Compound & Symmetry & Case & lab value & Theory & Remark & Result \\
\hline
Ruddlesden-Popper Ba2SnO4 & I4/mmm & - & - & r²SCAN+rVV10 & - & shear modulus G 57 GPa; tensile modulus 147 GPa \\
MgSb2O6 & P42/mnm & - & formation enthalpy -1743 kJ/mol (bystromite (tetragonal), powder, 298.15 K, high-temperature oxide melt solution calorimetry) & r²SCANh & - & formation energy -1.96 eV/atom \\
Ba3CeInS6 & R-3c, No. 167 & - & - & hybrid DFT (HSE06) & - & calculated direct gap Eg^dir 3.15 eV \\
CaPd2Sb & R-3m, No. 166 & - & - & hybrid DFT (HSE06) & - & V/N 21.8 Å3/atom \\
orthorhombic-I ZrO2 & Pbca, No. 61 & - & bulk modulus 220 GPa (orthorhombic-I, powder, isothermal, high-pressure phase, extrapolated to zero pressure, K' assumed 5, diamond anvil cell XRD); ZrO2 (phase not stated): shear modulus 95 GPa (ceramic, 298 K, dense, CaO-stabilised), Young's modulus 200 GPa (structural ceramic), Poisson's ratio 0.3 (commercial gauge block ceramic), density 5.76 g/cm³ & DFT (r2SCAN) & - & shear modulus G 95.0 GPa; tensile modulus 247 GPa; Poisson ratio (ν) 0.30; mass per unit volume 5.77 g/cm³; bulk modulus 203 GPa; universal anisotropy 0.47 \\
Ca2Bi2O2S3 & C2/m, No. 12 & - & - & DFT (r2SCAN) & - & electron effective mass along b 0.18 m_0; electron mass in a direction 9° away from the perpendicular to the b–c plane 1.2 m_0; electron effective mass along a direction 9° from [001] 5.8 m_0 \\
Hf2N2S & I4/mmm, No. 139 & - & - & PET-OMAD-S (machine-learned potential) & - & lowest zone-center optical phonon frequency (negative if imaginary) 38.66 cm⁻¹ \\
RbIn5S8 & C2/m & - & - & DFT (r2SCAN) & - & 46 component of the elastic stiffness tensor in Voigt notation -1.0 GPa \\
In2Ga2S2TeSe & Pm, No. 6 & - & - & DFT-PBEsol & doubtful & orientationally averaged electronic relative permittivity εr,∞ 12.48; directionally averaged long-wavelength refractive index 3.533 \\
Mg4Ir & I4/m, No. 87 & - & - & DFT (r2SCAN) & - & average Bader charge of Mg 1.41 e; average Bader charge of Ir -5.63 e \\
NiHf2S4 & Cm & at 600 K & - & DFT (r2SCAN) & - & median mean free path of heat-carrying phonons 50 nm; median speed of heat-carrying phonons 2.5 km/s; median relaxation time τ of the heat carriers 17 ps \\
LuPS4 bilayer & - & - & - & r²SCAN+rVV10 & - & normal stiffness Kn 38.4 GPa/nm; interlayer sliding stiffness 14.0 GPa/nm; interlayer distance between facing atomic planes 1.72 Å \\
Mo3WTi2C6 & P-3m1 & - & - & DFT (r2SCAN) & - & mass per unit volume 8.634 g/cm³; mean nearest-neighbour distance 2.164 Å; cell length a 3.061 Å; c-axis length 15.16 Å; mean Mo-site bond distance (CN = 6) 2.183 Å \\
Cu15Zn & P4/mmm, No. 123 & - & - & DFT (r2SCAN) & - & interband part of Im ε(ω) at a photon energy of 3 eV 6.7; interband part of Im ε(ω) at a photon energy of 5 eV 7.2 \\
SrPd2Zn3 & Cmcm, No. 63 & - & - & DFT (r2SCAN) & - & average Bader charge of Sr 1.39 e; average Bader charge of Pd -0.77 e; average Bader charge of Zn 0.05 e \\
C5H4CuO4 & P41212, No. 92 & - & - & r²SCAN+rVV10 & - & energy above hull (E_hull) 207 meV atom⁻¹; cohesive energy 5.08 eV/atom; mass per unit volume 2.46 g/cm³ \\